Task: estimate the HSEsol result for TiMgGa (space group No. 194).
Answer: density of electronic states g(E) within roughly 0.4 eV on either side of the Fermi level 0.371 states/eV per atom

Q: What does LDA give for SrAlSi2 (space group No. 164)?
A: The density of electronic states g(E) within roughly 0.4 eV on either side of the Fermi level is 0.233 states/eV per atom.

Task: estimate the TASK result for Ta4B3Sn (space group P63/mmc).
Answer: density of electronic states g(E) within roughly 0.4 eV on either side of the Fermi level 0.219 states/eV per atom

Q: What does rev-vdW-DF2 give for In4Sb3Se (space group No. 121)?
A: The density of electronic states g(E) within roughly 0.4 eV on either side of the Fermi level is 0.293 states/eV per atom.

Task: estimate the HISS result for TaAgPd (space group No. 40).
Answer: density of electronic states g(E) within roughly 0.4 eV on either side of the Fermi level 0.301 states/eV per atom and largest normal-mode wavenumber at the simulation cell's Brillouin-zone center 201.9 cm⁻¹

Task: estimate the r2SCAN result for Y2Ru2O7 (space group No. 227) (-1% [001] uniaxial strain).
Answer: density of electronic states g(E) within roughly 0.4 eV on either side of the Fermi level 0.240 states/eV per atom, spin polarization around the Fermi energy -94.10 %, max. atomic spin moment ms 1.603 Bohr magnetons, total energy per atom referenced to zero strain 1.029 meV per atom and axial stress under uniaxial loading (tensile positive) -2.522 GPa
Measurements on unstrained Y2Ru2O7 (Fd-3m) find an ordered moment of 1.36 μB (for Ru, roughly, by neutron scattering).

Q: What does r2SCAN give for Zr6C2O (space group No. 136)?
A: The density of electronic states g(E) within roughly 0.4 eV on either side of the Fermi level is 0.545 states/eV per atom.

Task: estimate the PBEsol result for ordered W5Ge0.5Si2.5 (space group No. 5).
Answer: density of electronic states g(E) within roughly 0.4 eV on either side of the Fermi level 0.575 states/eV per atom

Task: estimate the HSEsol result for a neutral Ti vacancy in TiTe (space group P4/nmm) (32-atom cell).
Answer: density of electronic states g(E) within roughly 0.4 eV on either side of the Fermi level 0.369 states/eV per atom

Q: What does SCAN+rVV10 give for HfZr3SeTe7 (space group Pm)?
A: The density of electronic states g(E) within roughly 0.4 eV on either side of the Fermi level is 0.218 states/eV per atom.

Task: estimate the r2SCAN result for Ga substituting for Zn in RuRhZnSn (space group F-43m) (1 in 8).
Answer: density of electronic states g(E) within roughly 0.4 eV on either side of the Fermi level 0.287 states/eV per atom

Q: What does HSE06 give for YSn (space group No. 11)?
A: The density of electronic states g(E) within roughly 0.4 eV on either side of the Fermi level is 0.449 states/eV per atom, the Voigt–Reuss–Hill shear modulus is 38.46 GPa, the VRH-averaged elastic modulus E is 97.46 GPa, the Poisson's ratio from the Hill-averaged bulk and shear moduli is 0.267, the aggregate compressional wave velocity VP is 4.383 km/s and the polycrystalline shear wave velocity is 2.471 km/s.

Task: estimate the HSE06 result for TaV2Ge6 (space group No. 21).
Answer: density of electronic states g(E) within roughly 0.4 eV on either side of the Fermi level 0.322 states/eV per atom

Q: What does PBEsol give for TiCoGe (space group No. 62)?
A: The density of electronic states g(E) within roughly 0.4 eV on either side of the Fermi level is 0.770 states/eV per atom.

Task: estimate the BLYP result for Sn2Cd6Se6TeS (space group No. 44).
Answer: density of electronic states g(E) within roughly 0.4 eV on either side of the Fermi level 0.151 states/eV per atom

Task: estimate the r2SCAN result for Mn6ZnGaSn4 (space group No. 191).
Answer: density of electronic states g(E) within roughly 0.4 eV on either side of the Fermi level 0.580 states/eV per atom, spin polarization around the Fermi energy -45.43 % and max. atomic spin moment ms 3.582 Bohr magnetons

Q: What does HSE06 give for W3S8O (space group No. 65)?
A: The density of electronic states g(E) within roughly 0.4 eV on either side of the Fermi level is 0.355 states/eV per atom, the Voigt–Reuss–Hill shear modulus is 48.76 GPa, the VRH-averaged elastic modulus E is 123.5 GPa, the largest normal-mode wavenumber at the simulation cell's Brillouin-zone center is 508.4 cm⁻¹, the Poisson's ratio from the Hill-averaged bulk and shear moduli is 0.266 and the aggregate compressional wave velocity VP is 5.906 km/s.

Task: estimate the LDA result for TaNb2MoC4 (space group No. 1) (ordered, space group P1) (remark: doubtful: the cells may differ in a second way, such as a distortion that only some of them made, so their differences needn't come from the stated change).
Answer: density of electronic states g(E) within roughly 0.4 eV on either side of the Fermi level 0.310 states/eV per atom

Task: estimate the SOGGA result for Ni2CuSn (space group No. 38).
Answer: density of electronic states g(E) within roughly 0.4 eV on either side of the Fermi level 0.588 states/eV per atom

Q: What does MS-PBEl give for Cd substituting for Sn (7-fold site) in Pt3Sn2 (space group Cmcm) (1 in 12)?
A: The density of electronic states g(E) within roughly 0.4 eV on either side of the Fermi level is 0.399 states/eV per atom.

Q: What does PBEsol give for an O-for-F substitution (2-fold site) in AgBF5 (space group No. 85) (5% O doping)?
A: The density of electronic states g(E) within roughly 0.4 eV on either side of the Fermi level is 0.271 states/eV per atom.

Task: estimate the HSE06 result for MgGa2 (space group No. 227).
Answer: density of electronic states g(E) within roughly 0.4 eV on either side of the Fermi level 0.387 states/eV per atom

Q: What does PBEsol+D3(BJ) give for Zn3Sn3Se4Te2 (space group No. 12)?
A: The density of electronic states g(E) within roughly 0.4 eV on either side of the Fermi level is 0.249 states/eV per atom.

Task: estimate the HSE12s result for a Pt-for-Cu substitution (6-fold site) in LaCu7O12 (space group No. 204) (substituted fraction x = 1/14) (remark: doubtful: the cells may be in different spin or electronic states, so their differences needn't come from the stated change).
Answer: density of electronic states g(E) within roughly 0.4 eV on either side of the Fermi level 0.180 states/eV per atom

Q: What does AM05 give for a Nb-for-Ti substitution in TiRhCu4 (space group No. 216) (substituted fraction x = 1/4)?
A: The density of electronic states g(E) within roughly 0.4 eV on either side of the Fermi level is 0.587 states/eV per atom.

Q: What does PBEsol give for Bi4As3 (space group No. 166)?
A: The density of electronic states g(E) within roughly 0.4 eV on either side of the Fermi level is 0.499 states/eV per atom.

Task: estimate the PBEsol result for a neutral Sb interstitial in Zr10CrSb4As (space group C2) (32-atom cell).
Answer: density of electronic states g(E) within roughly 0.4 eV on either side of the Fermi level 0.746 states/eV per atom

Task: estimate the PBEsol result for Ta5VPd2 (space group No. 115).
Answer: density of electronic states g(E) within roughly 0.4 eV on either side of the Fermi level 1.075 states/eV per atom, spin polarization around the Fermi energy 2.14 % and max. atomic spin moment ms 0.206 Bohr magnetons

Task: estimate the rev-vdW-DF2 result for Ti3PtS4Te4 (space group No. 10).
Answer: density of electronic states g(E) within roughly 0.4 eV on either side of the Fermi level 0.525 states/eV per atom

Task: estimate the PBEsol result for Ta6O (space group No. 12).
Answer: density of electronic states g(E) within roughly 0.4 eV on either side of the Fermi level 0.653 states/eV per atom, Voigt–Reuss–Hill shear modulus 95.22 GPa, VRH-averaged elastic modulus E 249.8 GPa, Poisson's ratio from the Hill-averaged bulk and shear moduli 0.312, aggregate compressional wave velocity VP 4.625 km/s and polycrystalline shear wave velocity 2.419 km/s

Task: estimate the HSE06 result for Fe2Co2Cu5Au3 (space group No. 8).
Answer: density of electronic states g(E) within roughly 0.4 eV on either side of the Fermi level 0.264 states/eV per atom, spin polarization around the Fermi energy -15.98 % and max. atomic spin moment ms 3.256 Bohr magnetons

Task: estimate the LDA result for Ti8Fe6IrRh (space group No. 139).
Answer: density of electronic states g(E) within roughly 0.4 eV on either side of the Fermi level 0.877 states/eV per atom, spin polarization around the Fermi energy 11.67 % and max. atomic spin moment ms 0.311 Bohr magnetons